DFT results

1. orthorhombic BaAg<sub>6</sub>O<sub>4</sub> (Pnna): r2SCAN S<sub>vib</sub> at 50 K 87 J/(mol K), S<sub>vib</sub> at 100 K 186 J/(mol K), S<sub>vib</sub> at 200 K 320 J/(mol K), S<sub>vib</sub> at 298 K 414 J/(mol K), S<sub>vib</sub> at 600 K 594 J/(mol K), S<sub>vib</sub> at 1000 K 732 J/(mol K)
2. orthorhombic RhPd<sub>5</sub>Al<sub>6</sub> (Cmmm): r2SCAN energy above hull (E<sub>hull</sub>) 49 meV per atom, cohesive energy 4.88 eV/atom, density of states at the Fermi level 0.36 per eV per atom, unrenormalized Sommerfeld coefficient γ<sub>0</sub> 10.1 mJ/(mol K²), crystallographic density D<sub>x</sub> 7.85 g/cm^3
3. tetragonal Sc<sub>3</sub>Rh<sub>2</sub>Ga (P4/mmm): r2SCAN energy above hull (E<sub>hull</sub>) 15 meV per atom, cohesive energy 5.23 eV/atom, density of states at the Fermi level 0.40 per eV per atom, unrenormalized Sommerfeld coefficient γ<sub>0</sub> 5.64 mJ/(mol K²), crystallographic density D<sub>x</sub> 6.58 g/cm^3
4. Sr2CaAl9 (R-3m): r2SCAN energy above hull (E<sub>hull</sub>) 65 meV per atom, cohesive energy 3.39 eV/atom, density of states at the Fermi level 0.41 per eV per atom, unrenormalized Sommerfeld coefficient γ<sub>0</sub> 11.5 mJ/(mol K²), crystallographic density D<sub>x</sub> 2.95 g/cm^3
5. hexagonal YTi<sub>3</sub>B<sub>8</sub> (P6/mmm): PET-OMAD-S (machine-learned potential) average linear thermal expansion coefficient at room temperature 4.155 ppm/K, mean Gruneisen parameter ⟨γ⟩ (300 K) 1.007, heat capacity at constant pressure (300 K) 188.2 J/(mol K), entropy at 298.15 K 129.2 J/(mol K)
6. rhombohedral SrTi(BO<sub>3</sub>)<sub>2</sub> (R-3): r2SCAN, harmonic, at constant volume harmonic heat capacity C<sub>V</sub> at 298 K (r2SCAN) 159 J/(mol K)
7. VMoSi3Ge (Cm), +1.5% biaxial strain in the (100) plane: PBEsol+DMFT electronic specific-heat coefficient γ 6.156 mJ/(mol K²)
8. Sc2HfZn3 (P-3m1): r2SCAN energy above hull (E<sub>hull</sub>) 27 meV per atom, cohesive energy 3.47 eV/atom, density of states at the Fermi level 0.69 per eV per atom, unrenormalized Sommerfeld coefficient γ<sub>0</sub> 9.84 mJ/(mol K²), crystallographic density D<sub>x</sub> 7.08 g/cm^3, formation energy with SOC -0.329 eV/atom
9. tetragonal zircon BiVO4 (I41/amd): r2SCAN S<sub>vib</sub> at 50 K 17.4 J/(mol K), S<sub>vib</sub> at 100 K 49.2 J/(mol K), S<sub>vib</sub> at 200 K 105.0 J/(mol K), S<sub>vib</sub> at 298 K 147.6 J/(mol K), S<sub>vib</sub> at 600 K 237.6 J/(mol K), S<sub>vib</sub> at 1000 K 309.6 J/(mol K)
10. cubic perovskite BaNbO<sub>3</sub> (Pm-3m), ε<sub>biax</sub> = -2% in the (110) plane: PBEsol+DMFT electronic specific-heat coefficient γ 4.270 mJ/(mol K²)
11. cubic CuAl<sub>3</sub> (Pm-3n): PBEsol lowest ω<sub>opt</sub>(Γ) (< 0 if imaginary) 54.70 cm-1, average linear thermal expansion coefficient at room temperature 28.10 ppm/K, mean Gruneisen parameter ⟨γ⟩ (300 K) 3.114, heat capacity at constant pressure (300 K) 100.32 J/(mol K), entropy at 298.15 K 141.08 J/(mol K)
12. tetragonal Ba<sub>2</sub>AlTaO<sub>6</sub> (P4/mmm): r2SCAN lowest ω<sub>opt</sub>(Γ) (< 0 if imaginary) 106.2 cm-1, average linear thermal expansion coefficient at room temperature 9.643 ppm/K, mean Gruneisen parameter ⟨γ⟩ (300 K) 1.932, heat capacity at constant pressure (300 K) 203.4 J/(mol K), entropy at 298.15 K 211.9 J/(mol K)
13. cubic CoPtZn<sub>2</sub> (Fm-3m): PBEsol+DMFT electronic specific-heat coefficient γ 7.548 mJ/(mol K²)
14. hexagonal Ni<sub>2</sub>HfAl (P6<sub>3</sub>/mmc): r2SCAN energy above hull (E<sub>hull</sub>) 0.0 meV per atom, cohesive energy 5.47 eV/atom, density of states at the Fermi level 0.61 per eV per atom, unrenormalized Sommerfeld coefficient γ<sub>0</sub> 5.76 mJ/(mol K²), crystallographic density D<sub>x</sub> 9.44 g/cm^3, formation energy with SOC -0.656 eV/atom; vs observed: Ni2HfAl (Fm-3m): formation enthalpy -232.8 kJ/mol, or -0.6032 eV/atom (high-temperature direct synthesis calorimetry); Ni2HfAl (Heusler, Fm-3m): Sommerfeld coefficient 10.848 mJ/(mol K²)
15. tetragonal Tb<sub>2</sub>Pd<sub>2</sub>In (P4/mbm), (100) surface, 3.8 Å slab: PBEsol+DMFT electronic specific-heat coefficient γ 9.900 mJ/(mol K²)
16. monoclinic La<sub>6</sub>IrAg<sub>2</sub> (P2<sub>1</sub>/c): r2SCAN energy above hull (E<sub>hull</sub>) 56 meV per atom, cohesive energy 4.37 eV/atom, density of states at the Fermi level 1.05 per eV per atom, unrenormalized Sommerfeld coefficient γ<sub>0</sub> 22.32 mJ/(mol K²), crystallographic density D<sub>x</sub> 6.92 g/cm^3, formation energy with SOC -0.309 eV/atom
17. orthorhombic La<sub>2</sub>HfO<sub>5</sub> (Pnma): r2SCAN isochoric molar heat capacity at 50 K 36.0 J/(mol K), isochoric molar heat capacity at 100 K 80.8 J/(mol K), isochoric molar heat capacity at 200 K 138.4 J/(mol K), isochoric molar heat capacity at 298 K 164.8 J/(mol K), isochoric molar heat capacity at 600 K 189.6 J/(mol K), isochoric molar heat capacity at 1000 K 196.0 J/(mol K)
18. tetragonal La<sub>2</sub>Ru<sub>2</sub>GeSi (P4mm), P = 4 GPa: PBEsol+DMFT electronic specific-heat coefficient γ 10.554 mJ/(mol K²)
19. tetragonal La<sub>4</sub>ThN<sub>5</sub> (I4/m): r2SCAN, harmonic high-to-low edge ratio of the lowest-lying vibrational band gap at the r2SCAN level (1 if no gap opens) 1, zero-point energy (r2SCAN) 37.9 meV per atom, r2SCAN vibrational entropy at 298 K 300 J/(mol K)
20. monoclinic Rh<sub>4</sub>Pt<sub>3</sub>Cu (C2/m): r2SCAN energy above hull (E<sub>hull</sub>) 56 meV per atom, cohesive energy 5.35 eV/atom, density of states at the Fermi level 1.22 per eV per atom, unrenormalized Sommerfeld coefficient γ<sub>0</sub> 23.04 mJ/(mol K²), crystallographic density D<sub>x</sub> 15.63 g/cm^3, formation energy with SOC -0.023 eV/atom
21. rhombohedral VSi<sub>4</sub>C<sub>5</sub> (R3m): PBEsol+DMFT electronic specific-heat coefficient γ 12.67 mJ/(mol K²)
22. rhombohedral Cr<sub>3</sub>N<sub>2</sub> (R-3c): r2SCAN energy above hull (E<sub>hull</sub>) 233 meV per atom, cohesive energy 4.46 eV/atom, density of states at the Fermi level 0.36 per eV per atom, unrenormalized Sommerfeld coefficient γ<sub>0</sub> 4.20 mJ/(mol K²), crystallographic density D<sub>x</sub> 6.21 g/cm^3
23. tetragonal ordered Mg<sub>0.5</sub>Zn<sub>0.5</sub>Au (I-4m2): r2SCAN energy above hull (E<sub>hull</sub>) 22 meV per atom, cohesive energy 2.92 eV/atom, density of states at the Fermi level 0.19 per eV per atom, unrenormalized Sommerfeld coefficient γ<sub>0</sub> 0.90 mJ/(mol K²), crystallographic density D<sub>x</sub> 12.25 g/cm^3, formation energy with SOC -0.424 eV/atom
24. hexagonal TaNb<sub>2</sub>N<sub>3</sub> (P6<sub>3</sub>mc): PBEsol+DMFT electronic specific-heat coefficient γ 3.630 mJ/(mol K²)
25. tetragonal YPdPt<sub>4</sub>Al<sub>2</sub> (I4/mmm): r2SCAN energy above hull (E<sub>hull</sub>) 0.0 meV per atom, cohesive energy 5.90 eV/atom, density of states at the Fermi level 0.20 per eV per atom, unrenormalized Sommerfeld coefficient γ<sub>0</sub> 3.68 mJ/(mol K²), crystallographic density D<sub>x</sub> 13.55 g/cm^3, formation energy with SOC -1.102 eV/atom
26. rhombohedral CoPdNi<sub>2</sub> (R3m), (11-20) surface, 3.8 Å slab: PBEsol+DMFT electronic specific-heat coefficient γ 135.00 mJ/(mol K²)
27. rhombohedral Sc<sub>4</sub>Ni<sub>2</sub>RhCu (R-3m): r2SCAN energy above hull (E<sub>hull</sub>) 6 meV per atom, cohesive energy 4.91 eV/atom, density of states at the Fermi level 0.57 per eV per atom, unrenormalized Sommerfeld coefficient γ<sub>0</sub> 10.80 mJ/(mol K²), crystallographic density D<sub>x</sub> 5.94 g/cm^3
28. orthorhombic ZrO<sub>2</sub> (Pnma): r2SCAN S<sub>vib</sub> at 50 K 2.1 J/(mol K), S<sub>vib</sub> at 100 K 9.9 J/(mol K), S<sub>vib</sub> at 200 K 30.9 J/(mol K), S<sub>vib</sub> at 298 K 50.7 J/(mol K), S<sub>vib</sub> at 600 K 95.1 J/(mol K), S<sub>vib</sub> at 1000 K 131.4 J/(mol K); vs observed: ZrO2 (monoclinic, P21/c): standard entropy 50.32 J/(mol K) (298 K)
29. rhombohedral Sn<sub>2</sub>BiSb<sub>2</sub> (R-3m): r2SCAN+rVV10 energy above hull (E<sub>hull</sub>) 44 meV per atom, cohesive energy 2.98 eV/atom, density of states at the Fermi level 0.45 per eV per atom, unrenormalized Sommerfeld coefficient γ<sub>0</sub> 5.35 mJ/(mol K²), crystallographic density D<sub>x</sub> 7.72 g/cm^3, formation energy with SOC 0.036 eV/atom
30. orthorhombic Ca<sub>2</sub>Pt<sub>2</sub>AsP (Pmc2<sub>1</sub>): r2SCAN energy above hull (E<sub>hull</sub>) 0.0 meV per atom, cohesive energy 4.88 eV/atom, density of states at the Fermi level 0.08 per eV per atom, unrenormalized Sommerfeld coefficient γ<sub>0</sub> 1.08 mJ/(mol K²), crystallographic density D<sub>x</sub> 7.76 g/cm^3, formation energy with SOC -1.233 eV/atom
31. orthorhombic TaNbMnB<sub>4</sub> (Imm2): r2SCAN energy above hull (E<sub>hull</sub>) 24 meV per atom, cohesive energy 6.75 eV/atom, density of states at the Fermi level 0.24 per eV per atom, unrenormalized Sommerfeld coefficient γ<sub>0</sub> 3.99 mJ/(mol K²), crystallographic density D<sub>x</sub> 9.08 g/cm^3, formation energy with SOC -0.700 eV/atom
32. tetragonal Ag<sub>2</sub>CdSiTe<sub>4</sub> (I-42m): r2SCAN lowest ω<sub>opt</sub>(Γ) (< 0 if imaginary) 28.53 cm-1, average linear thermal expansion coefficient at room temperature 7.509 ppm/K, mean Gruneisen parameter ⟨γ⟩ (300 K) 0.801, heat capacity at constant pressure (300 K) 192.40 J/(mol K), entropy at 298.15 K 362.96 J/(mol K)